Computed values

monoclinic Br2 Cs1 In1 (C2/c) | sX-LDA | theoretical minimum direct band gap 2.528 eV
hexagonal Al1 Ca1 O1 P1 (P6₃mc), cell parameters taken from CaAlAsO | HSE06 | theoretical minimum direct band gap 3.846 eV
Sr5N2SeS (Cm) | HSE06 | theoretical minimum direct band gap 1.715 eV | harmonic mean of the directional hole effective masses 2.019 m₀
tetragonal K₃AsS₄ (potassium tetrathioarsenate) (I4̄2m) | HSE06 | theoretical minimum direct band gap 3.482 eV
hexagonal Cs1 La1 S2 (P6₃/mmc) | LDA | theoretical minimum direct band gap 2.487 eV
trigonal Ga5 In3 S3 Se5 (P3m1), at 1 GPa | rVV10 | theoretical minimum direct band gap 0.317 eV
monoclinic As2 Bi1 In1 Se2 Te4 (Pm), biaxial ε∥ = +3%, (001) plane | r²SCAN+rVV10 | theoretical minimum direct band gap 0.430 eV
Ge1 Sc2 Se4, free-standing 2D crystal | HSE06 | theoretical minimum direct band gap 1.216 eV
Na2HgBr2I2 (P1), on the lattice of Ag2HgBr2I2 | evGW@r²SCAN | theoretical minimum direct band gap 5.044 eV
InAl3P3Sb (Pmm2) | GW (G0W0@r²SCAN) | theoretical minimum direct band gap 1.762 eV
hexagonal LiO (P63/mmc), -1.5% uniaxial strain along [11-20] | mBJ | theoretical minimum direct band gap 4.760 eV [observed: unstrained LiO (P63/mmc): optical gap 3.0 eV (powder, 295 K, UV/Vis diffuse reflectance)]
tetragonal XeF₄ (xenon(IV) fluoride) (I4/m), shear strain of +4.5% between the [001] and [110] directions | DD-r²SCANH | theoretical minimum direct band gap 8.013 eV
tetragonal Ge1 Si7 (P4̄m2) | HSE06 | theoretical minimum direct band gap 1.274 eV
Ca2SnO4 (Pbam) | PBEsol+D3(BJ) | theoretical minimum direct band gap 2.743 eV [observed: band gap 5.05 eV]
Tl2CdTe2 (P21/m) | N12-SX | theoretical minimum direct band gap 0.500 eV
tetragonal Cl6 Ge1 K2 (I4/m) | HSE06 | theoretical minimum direct band gap 3.349 eV
monoclinic Au1 C12 Cl8 N5 O3 (C2) | CAM-B3LYP | theoretical minimum direct band gap 5.554 eV
La3NbO7 (Cmcm), +3.6% shear strain between [001] and [100] | HSE06 | theoretical minimum direct band gap 4.588 eV | strain-induced change in total energy 5.601 meV atom⁻¹ | shear component of the stress tensor 3.334 GPa
monoclinic PbCl₂ (lead dichloride) (P2₁/m), biaxial ε∥ = +1.5%, (100) plane | HSE06 | theoretical minimum direct band gap 4.746 eV | strain-induced change in total energy 1.243 meV atom⁻¹ | mean in-plane normal stress in the tension-positive convention 0.419 GPa [observed: unstrained PbCl2 (orthorhombic, Pnma): band gap 4.86 eV (5 K, from n=1 and n=2 excitons, assumed hydrogenic, exciton series)]
rhombohedral Ge1 Pb1 S2 (R3̄m) | HSE06 | theoretical minimum direct band gap 0.473 eV
trigonal SiO₂ (silicon(IV) oxide) (P3̄m1) | HSE06+D3(BJ) | theoretical minimum direct band gap 8.905 eV [observed: SiO2 (P42/mnm): optical gap 8.75 eV (single crystal, 290 K, optical absorption threshold)]
monoclinic Br1 I1 O1 Sc2 (C2/m) | rev-vdW-DF2 (remark: doubtful: the gap is so narrow that the bands may be crossed or inverted) | theoretical minimum direct band gap 0.065 eV
tetragonal Al1 Be2 Cu1 S4 (I4̄2m) | evGW0@PBEsol | theoretical minimum direct band gap 3.585 eV
monoclinic Po1 Se4 Te1 (P2/m) | BEEF-vdW | theoretical minimum direct band gap 0.551 eV
cubic Ba1 Bi1 Cd1 Na1 (F4̄3m) | LDA | theoretical minimum direct band gap 0.439 eV
monoclinic Bi1 La3 Se3 (C2/m) | HISS | theoretical minimum direct band gap 1.661 eV | harmonic mean of the directional hole effective masses 0.338 m₀
tetragonal Al2 Se2 Te1 (I4₁md), under uniaxial strain of -4.5% in the [100] direction | HSE06 | theoretical minimum direct band gap 3.167 eV
(100)-oriented orthorhombic Cd3 S1 Se1 Te1 surface (Imm2), thickness t = 8.7 Å | WC | theoretical minimum direct band gap 1.137 eV
Bi1 In1 Sn1 Te4, free-standing 2D crystal, +1% uniaxial strain along the shortest lattice vector | HSEsol | theoretical minimum direct band gap 1.406 eV | strain-induced change in total energy -3.053 meV atom⁻¹ | uniaxial stress (tension positive) -0.332 N/m
HgO2 (Pa-3) | HSE06 (remark: doubtful) | theoretical minimum direct band gap 0.883 eV
KLiWO4 (I-4) | rSCAN | theoretical minimum direct band gap 5.461 eV
tetragonal NbS₂ (niobium(IV) sulfide) (I4₁/a) | PBEsol (remark: doubtful: the gap is so narrow that the bands may be crossed or inverted) | theoretical minimum direct band gap 0.108 eV